crystal, symmetry, system, functional, remark, result, measured
TiSn(BO3)2, R-3, -, HSE06, -, calculated least direct gap 3.14 eV, -
cubic RhZn₇, No. 225, -, PBEsol, -, lowest optical phonon at the zone centre (negative if imaginary) 100.1 cm⁻¹; electron-phonon coupling constant λ 0.449; electrons' mean free path at 300 K 7.848 nm, -
Mg2Ge2PBi2As, C2, -, vdW-DF-cx, -, formation energy -0.04 eV/atom, -
Pt3MgO6, Cmmm, -, PBEsol, -, volume 11.1 Å³/atom, -
TaNb6Sn, Pm-3, -, r2SCAN, -, interband ε2 (3 eV) 17; interband ε2 (5 eV) 11, -
monoclinic Ir₂Y₂Zn, No. 15, -, r2SCAN, -, states at the Fermi level 0.38 per eV per atom, -
TaBiO5, C2/c, on the lattice of VBiO5, PBEsol, -, lowest optical phonon at the zone centre (negative if imaginary) -45.51 cm⁻¹, -
CoCu14Al, Amm2, -, r2SCAN, -, calculated band gap 0.00 eV, -
Sc2Ge2O7, Fd-3m, -, r2SCAN+rVV10, -, density 5.22 g/cm³; energy above competing phases -29 meV/atom; cohesive energy 6.14 eV/atom, -
monoclinic As₃InO₉, No. 9, -, HSE06, -, calculated least direct gap 4.54 eV; calculated band gap with spin-orbit coupling 4.54 eV, -
trigonal Ba₃Fe₂O₉Y, No. 164, -, HSE06, -, calculated band gap 0.00 eV, -
rhombohedral Mg₃O₉Sc₄, No. 146, -, HSE06, -, calculated least direct gap 6.03 eV, -
KSnBr2F, P21/m, -, r2SCAN+rVV10, -, layer electron affinity 2.53 eV; layer thickness between outermost nuclei 5.97 Å; layer spacing in the crystal 8.11 Å; shortest contact between layers 3.68 Å, -
tetragonal Ag₄CaSc₃, No. 123, -, r2SCAN, -, field gradient Vzz (Ca) -0.17 ×10²¹ V/m²; field gradient's asymmetry (Ca) 0.00; quadrupole coupling size (Ca) 0.172 MHz; highest NQR line (Ca) 0.037 MHz; field gradient Vzz (Ag) 3.38 ×10²¹ V/m²; field gradient's asymmetry (Ag) 0.62, -
rhombohedral CsSTeY, No. 160, -, PBEsol, -, static dielectric constant 13.7, -
Mo6Fe3NiN2, P21, -, r2SCAN, -, field gradient Vzz (Ni) 0.21 ×10²¹ V/m²; field gradient's asymmetry (Ni) 0.91; quadrupole coupling size (Ni) 0.833 MHz; highest NQR line (Ni) 0.471 MHz, -
Y4ScAl2, R-3m, -, r2SCAN, -, field gradient Vzz (Sc) -0.27 ×10²¹ V/m²; field gradient's asymmetry (Sc) 0.00; quadrupole coupling size (Sc) 1.46 MHz; highest NQR line (Sc) 0.312 MHz; field gradient Vzz (Al) 0.06 ×10²¹ V/m²; field gradient's asymmetry (Al) 0.00, -
Na2GaCrO4, P2/m, -, r2SCAN+U, -, magnetic moment 0.00 μB/atom, -
crystalline HfV on amorphous HfSiO4 with 2 O/nm² between them, -, -, r2SCAN with HSE06 band edges, a learned potential made the glass; doubtful, hole barrier 4.726 eV, -
orthorhombic Cl₅CoCs₃, No. 62, -, r2SCAN+U+rVV10, the magnetic order is undecided, magnetic moment 0.00 μB/atom, -
hexagonal BiK₂Rb₄Sb, No. 187, -, r2SCAN+rVV10, -, "electrons per atom (filled shells, Bi 6p) 4.7; band centre from the valence band top (filled shells, Bi 6p) -0.33 eV; electrons per atom (filled shells, Sb 5s) 1.8; band centre from the valence band top (filled shells, Sb 5s) -7.27 eV; electrons per atom (filled shells, Sb 5p) 4.7; band centre from the valence band top (filled shells, Sb 5p) -0.38 eV", -
Ba2CuAuSb2, P-6m2, -, r2SCAN+rVV10, -, field gradient Vzz (Ba) -2.40 ×10²¹ V/m²; field gradient's asymmetry (Ba) 0.00; quadrupole coupling size (Ba) 13.7 MHz; highest NQR line (Ba) 6.83 MHz; field gradient Vzz (Cu) 7.88 ×10²¹ V/m²; field gradient's asymmetry (Cu) 0.00, -
tetragonal HfP₄S₁₂, No. 88, -, r2SCAN, -, elastic constant (C16) -0.7 GPa, -
Fe(BC4N4)2·2H2O, I-42d, -, r2SCAN+rVV10, -, other spins edge below the valence band top 1.57 eV; other spins edge above the conduction band bottom 1.15 eV, -
tetragonal Al₄CaNb₂, No. 139, -, r2SCAN, -, absorption of a small sphere in water (400 to 700 nm) 15 μm²/μm³; absorption of a small sphere in water (700 to 1350 nm) 6.9 μm²/μm³, -
monoclinic CuO₁₆P₄V₃, No. 6, -, r2SCAN+U, -, volume 11.5 Å³/atom, -
MnCo6In5, Cmmm, -, r2SCAN, -, mean Bader basin volume (Mn) 12.2 Å³; mean Bader basin volume (Co) 13.9 Å³; mean Bader basin volume (In) 16.4 Å³, -
Cs2Na2B10O17, C2/c, -, "r2SCAN+rVV10, at 300 K with vibrations", -, volume at 300 K with vibrations by r2SCAN 12.15 Å³ per atom, volume 12.22 Å³/atom (diffraction)
monoclinic Br₃OU, No. 12, -, r2SCAN+rVV10, -, volume 28.1 Å³/atom, -
BaPd3Pt2, P6/mmm, -, r2SCAN, -, quadrupole coupling size (Pd) 51.7 MHz, -
YNi3Ga2, P-62m, -, r2SCAN, -, formation energy -0.57 eV/atom, -
Fm-3m KBr(100)/P6₃mc CdSe(11-20), -, -, r2SCAN+rVV10, -, work of separation 0.201 J/m²; shortest distance across 2.83 Å; interface dipole -0.794 eV, -